Calculated properties

With hybrid DFT (HSE06), we obtain for Ba2NiTeO6 in R-3m a calculated Eg of 4.3 eV.
Calculations on PdBaSeO6 in No. 149 with hybrid DFT (HSE06) yield a calculated Eg of 3.2 eV.
Calculations on SbOBr3 in No. 12 with HSE06+D3(BJ) yield a calculated Eg of 1.6 eV.
Calculations on InAu3Sc4 in No. 166 with r2SCAN+SOC yield a calculated Eg of 0.0 eV.
With hybrid DFT (HSE06), we obtain for TlKO in No. 12 a calculated Eg of 1.9 eV.
Calculations on CaLiSb in No. 62 with hybrid DFT (HSE06) yield a calculated Eg of 1.2 eV.
With DFT (r2SCAN), we obtain for CuTa5 in No. 12 a calculated Eg of 0.0 eV.
With hybrid DFT (HSE06), we obtain for PdTlTe in No. 12 a calculated Eg of 0.0 eV.
Calculations on IrCo3Mo4 in No. 25 (under 2 GPa) with DFT (PBEsol) yield a calculated Eg of 0.0 eV.
Calculations on the (001) surface of Pt3AgCu8 in C2/m (6.4 Å film) with r2SCAN+rVV10 yield a calculated Eg of 0.0 eV.
With DFT (r2SCAN), we obtain for MgGeN2 (magnesium germanium nitride) in No. 156 (uniaxial strain ε = -3% along [0001]) a calculated Eg of 0.6 eV. In the lab, MgGeN2 (Pna21) shows a band gap of 4.28 eV (film, optical transmittance).
Calculations on MoSrKCl6 in No. 163 with hybrid DFT (HSE06) yield a calculated Eg of 3.8 eV.
Calculations on InBiSrBaO6 in No. 4 with hybrid DFT (HSE06) yield a calculated Eg of 1.8 eV.
With r2SCAN+rVV10, we obtain for C18H10F4I2OS in No. 2 a calculated Eg of 3.3 eV.
Calculations on ScTeCl in No. 59 with r2SCAN+rVV10 yield a calculated Eg of 0.6 eV.
Calculations on RaH4P2O4 in No. 68 with r2SCAN+rVV10 yield a calculated Eg of 5.1 eV.
Calculations on Pu3CrK4S8 in No. 166 with hybrid DFT (HSE06) yield a calculated Eg of 1.4 eV.
Calculations on K2Cd3SnP4 in Cm with hybrid DFT (HSE06) yield a calculated Eg of 0.1 eV.
With r2SCAN+U, we obtain for Co(SO4)2 in P1 a calculated Eg of 0.4 eV.
With r2SCAN+rVV10, we obtain for VLaKS4 in No. 2 a calculated Eg of 0.2 eV.
Calculations on RuAg3I2F6 in No. 12 with hybrid DFT (HSE06) yield a calculated Eg of 0.9 eV.
Calculations on WCo2Cu in I4/mmm with hybrid DFT (HSE06) yield a calculated Eg of 0.0 eV.
Calculations on rutile tin(IV) oxide with DFT-LDA yield a calculated Eg of 1.3 eV. When it is measured, the band gap is 3.6 eV (n-type).
Calculations on Rh3CoP4S4 in No. 146 with evGW@r2SCAN yield a calculated Eg of 2.1 eV.